First-principles data

Within r2SCAN with HSE06 band edges, a Co atom occupying a Mg lattice site in Ca1 Mg1 Si1 in Pnma, No. 62 is found to have a transition level ε(0/-1) measured from the VBM of 0.10 eV and a transition level ε(0/-1) measured down from the CBM of 0.19 eV.
Within DFT-HSE06, Nb2 Ta1 W8 in C2/m, No. 12 (remark: doubtful: it includes the strain energy of another functional's geometry) is found to have a formation energy of -0.07 eV per atom.
Within DFT-r2SCAN, Hf3 Ni4 Si2 in P-62m, No. 189 is found to have a C11 of 266 GPa, a C12 of 104 GPa, a C13 of 166 GPa, a C33 of 223 GPa and a C44 of 119 GPa.
C4 Ta1 Ti2 V1 in R-3m, No. 166 was studied in SG4, where its density of states N(E) averaged over approximately E_F ± 0.2 eV equals 0.330 states/eV per atom.
Within r2SCAN+rVV10, SiTeO5 in P212121 is found to have a formation energy of -1.86 eV per atom.
In1 Ir2 Mo1 in P4/mmm, No. 123 was studied in DFT-r2SCAN, where its main component V_zz of the EFG tensor at Mo equals 1.53 ×10²¹ V/m², its EFG asymmetry (Mo) equals 0.00, its magnitude of C_Q(Mo) equals 0.815 MHz, its Mo NQR frequency ν_NQR (highest line) equals 0.244 MHz, its main component V_zz of the EFG tensor at In equals -5.64 ×10²¹ V/m² and its EFG asymmetry (In) equals 0.00.
Within DFT-r2SCAN, AlGaAs2(001) with a Zr overlayer is found to have a specific interfacial energy of -1.40 J m⁻².
ordered W0.25Mo0.75Se2 in P-6m2, No. 187 was studied in r2SCAN+rVV10, where its gravimetric heat capacity (T = 300 K) equals 0.250 J g⁻¹ K⁻¹.
Within r2SCAN+rVV10, LiTlAg2Br6 in R3 is found to have a bromine 4p band centre (filled states only, valence band top at zero) of -2.41 eV.
Within r2SCAN+rVV10, Hf5Si3(10-10) deposited on VRh3(110) is found to have an interfacial work of separation of 5.93 J m⁻², a minimum interfacial distance of 2.31 Å and a contact potential difference Φ(Hf5Si3) − Φ(VRh3) of 0.00 eV.
Co1 Nb1 Rh1 Ru1 in Pmmm, No. 47 was studied in DFT-r2SCAN, where its nearest-neighbour bond length d(Co–Ru) equals 2.67 Å and its nearest-neighbour bond length d(Nb–Rh) equals 2.67 Å.
Within r2SCAN+rVV10, As3 Bi1 S6 in P21/m, No. 11 is found to have a convex hull distance ΔE_hull of 59 meV per atom, a cohesive energy (E_coh) of 3.20 eV per atom, a crystallographic density D_x of 4.58 g/cm^3 and a formation enthalpy with spin-orbit coupling of -0.151 eV per atom.
TaPd2Au6 in C2/m was studied in DFT-r2SCAN, where its formation energy equals -0.13 eV per atom.
an In0.1875Al0.75Ga0.0625P/GaAs heterostructure, strained to GaAs (001) was studied in HSE06 + spin-orbit coupling, where its CBO (GaAs − In0.1875Al0.75Ga0.0625P) equals 0.125 eV, its VBO (In0.1875Al0.75Ga0.0625P − GaAs) equals -0.820 eV, its calculated energy gap of In0.1875Al0.75Ga0.0625P equals 1.999 eV and its calculated energy gap of GaAs equals 1.304 eV.
Within DFT-HSE06, Li3UN3 in I4mm is found to have a calculated VBM–CBM gap of 1.07 eV.
In5 Mg2 Rh3 in C2/c, No. 15 was studied in DFT-r2SCAN, where its DOS(E_F) equals 0.28 per eV per atom.
Ca7Mg2SN5 in P1 (far pair) was studied in sX-LDA, where its calculated largest gap near E_F equals 1.136 eV and its calculated gap between the highest occupied and lowest unoccupied levels equals 0.547 eV.
Al1 Au1 V6 in Pm-3, No. 200 was studied in DFT-r2SCAN, where its unscreened Drude plasma energy equals 2.10 eV, its ħω of the lowest plasmon equals 17.18 eV, its plasmonic quality factor −ε_1/ε_2 at 633 nm equals 0.01, its absorptance averaged over the solar spectrum in the opaque limit equals 38 %, its light transmittance τ_v of a 10 nm layer equals 16 % and its mean interband ε″ (800–2500 nm) equals 51.
Within DFT-PBEsol, CsIO3 in Pmn21 is found to have a formation energy of -1.13 eV per atom. In experiments on CsIO3 (phase not stated), the formation enthalpy is -525.9 kJ/mol (298 K).
Within DFT-r2SCAN, Ce1 F1 N1 in R-3m, No. 166 is found to have a nearest-neighbour bond length d(Ce–N) of 2.27 Å and a nearest-neighbour bond length d(Ce–F) of 2.52 Å.
Within DFT-PBEsol, Ni1 Ru1 Sn2 V2 in I-42d, No. 122 is found to have a wavenumber of the lowest-lying optical phonon at the Brillouin zone centre (negative if imaginary) of 79.13 1/cm.
Within rVV10, InZn3GaSe6 in R3m is found to have a Voigt–Reuss–Hill shear modulus of 17.50 GPa, an E_VRH of 46.91 GPa, an elastic constant C11 of 82.51 GPa, an elastic constant C12 of 39.89 GPa, an elastic constant C13 of 28.99 GPa and an elastic constant C33 of 79.98 GPa.
ordered In0.75Al0.25Sb in P-43m, No. 215 was studied in r2SCAN+rVV10 shifted to the HSE06 gap, where its refractive index n (λ → ∞) equals 3.54, its clamped-ion dielectric permittivity ε(∞) equals 12.5, its refractive index n (λ = 589 nm) equals 5.03, its threshold energy for direct absorption of 1 per micrometer equals 0.92 eV, its calculated absorption onset relative to the band gap equals 0.07 eV and its threshold energy for direct absorption of 10 per micrometer equals 1.99 eV.
In3 Pt4 Sc1 in I4/mmm, No. 139 was studied in DFT-r2SCAN, where its In 5p electron count per atom (filled states) equals 2.2 and its centroid of the occupied In 5p PDOS (E_F = 0) equals -4.35 eV.
Within DFT-r2SCAN, Mg1 O3 Zr1 in R3c, No. 161 is found to have a total magnetic moment per atom of 0.00 μB/atom.
Al1 O4 P1 in P21, No. 4 was studied in DFT-r2SCAN, where its high-frequency dielectric constant ε_∞ (r2SCAN) equals 2.35. Experimentally, Al1 O4 P1 (P3221) has an electronic permittivity of 2.35 (along c, optical value quoted from Weber's handbook).
Within r2SCAN + spin-orbit coupling, ordered Cd0.5Zn0.5Se0.5S0.5 in P3m1, No. 156 is found to have a ratio of electrical conductivity to relaxation time at 900 K without doping of 0.00020 ×10¹⁸ per Ω m s.
Within DFT-r2SCAN, Mn2 Ti1 W1 in P4/mmm, No. 123 is found to have a mean Ti Bader volume of 9.2 Å³, a mean W Bader volume of 16.7 Å³ and a mean Mn Bader volume of 13.1 Å³.
Pt1 Rh1 Y1 in Imma, No. 74 was studied in r2SCAN-L, where its density of states N(E) averaged over approximately E_F ± 0.2 eV equals 0.812 states/eV per atom.
B1 Ru1 in P63/mmc, No. 194 was studied in DFT-r2SCAN, where its reflectivity at 450 nm equals 52 %, its reflectivity at 550 nm equals 46 %, its reflectivity at 633 nm equals 41 % and its reflectivity at 650 nm equals 40 %.
Within DFT-r2SCAN, Ag1 Al1 Ga2 La1 in I-4m2, No. 119 is found to have a bulk elastic modulus of 84 GPa.
Within LAK, MnP-type PdSi in Pnma (-3.6% uniaxial strain along [001], other dimensions held) is found to have a density of states N(E) averaged over approximately E_F ± 0.2 eV of 0.260 states/eV per atom.